First-principles data

Task: estimate the GGA-PBEsol result for FeTi [Pm$\bar{3}$m, #221] ((001) biaxial strain, ε$_{∥}$ = +3.6%, ε$_{⊥}$ = 0) (remark: without LO-TO splitting).
Answer: top zone-centre optical mode 215 1/cm

Q: What does GGA-PBEsol give for Cu$_{2}$La [P6/mmm, #191] (remark: without LO-TO splitting)?
A: The top zone-centre optical mode is 193 1/cm.

Task: estimate the GGA-PBEsol result for diamond-cubic Ge [Fd-3m] (at 3 GPa) (remark: without LO-TO splitting).
Answer: top zone-centre optical mode 300 1/cm
As measured, Ge (Fd-3m) at ambient pressure has a highest zone-centre phonon of 301 cm⁻¹ (Raman spectroscopy).

Q: What does GFN1-xTB (tight binding) give for B3 beryllium selenide (at p = 5 GPa) (remark: without LO-TO splitting)?
A: The top zone-centre optical mode is 593 1/cm.
When BeSe (F-43m) is measured, the highest zone-centre phonon is 501 cm⁻¹ (film, Raman scattering).

Q: What does GGA-PBEsol give for AlB2-type scandium diboride (remark: without LO-TO splitting)?
A: The top zone-centre optical mode is 768 1/cm.

Q: What does r2SCAN+rVV10 give for CuLu$_{2}$TlTe$_{4}$ [R3m, #160] (remark: without LO-TO splitting)?
A: The top zone-centre optical mode is 184 1/cm.

Q: What does MACE-MPA-0 (machine-learned potential) give for fluorite-type cobalt disilicide [Fm$\bar{3}$m, #225] (remark: without LO-TO splitting)?
A: The top zone-centre optical mode is 316 1/cm.

Task: estimate the r2SCAN meta-GGA result for Na$_{3}$Al$_{3}$B$_{4}$O$_{12}$ [F$\bar{4}$3c, #219] (remark: without LO-TO splitting).
Answer: top zone-centre optical mode 1396 1/cm

Q: What does GGA-PBEsol give for B2 AuZn [Pm-3m] (remark: without LO-TO splitting)?
A: The top zone-centre optical mode is 144 1/cm.

Q: What does r2SCAN+rVV10 give for calcium tetrafluoroborate (Ca(BF$_{4}$)$_{2}$) [I4/m, #87] (remark: without LO-TO splitting)?
A: The top zone-centre optical mode is 1053 1/cm.

Q: What does GGA-PBE give for L12 AgPt$_{3}$ [Pm$\bar{3}$m, #221] (remark: without LO-TO splitting)?
A: The top zone-centre optical mode is 195 1/cm.

Task: estimate the MACE-MPA-0 (machine-learned potential) result for B32 InNa ((001) biaxial strain, ε$_{∥}$ = +2.4%, ε$_{⊥}$ = 0) (remark: without LO-TO splitting).
Answer: top zone-centre optical mode 151 1/cm